Calculated properties

Calculations on tetragonal Pt7Al in P4/mmm with PBEsol with the coupling to phonons yield a Sommerfeld constant γ of 33.47 mJ/(mol K²).
With PBEsol, we obtain for calcite-type LuBO3 an average volume per atom of 11.2 Å³ per atom. Experiment gives LuBO3 (R-3c) a volume of 11.31 Å³/atom (diffraction).
With r²SCAN, we obtain for Cs2LiAlBr6 in Fm-3m a D_calc of 4.23 g/cm^3, a formation energy with respect to competing phases of 54 meV per atom and a cohesive energy of the solid of 3.15 eV per atom.
With PET-OMat-S (machine-learned potential), we obtain for a neutral As antisite on the Ga site (next to 3 As and 1 P) in trigonal InGa3P3As in P3m1 (32-atom cell, chemical potentials of the pure elements) a defect formation enthalpy ΔHf of 1.89 eV.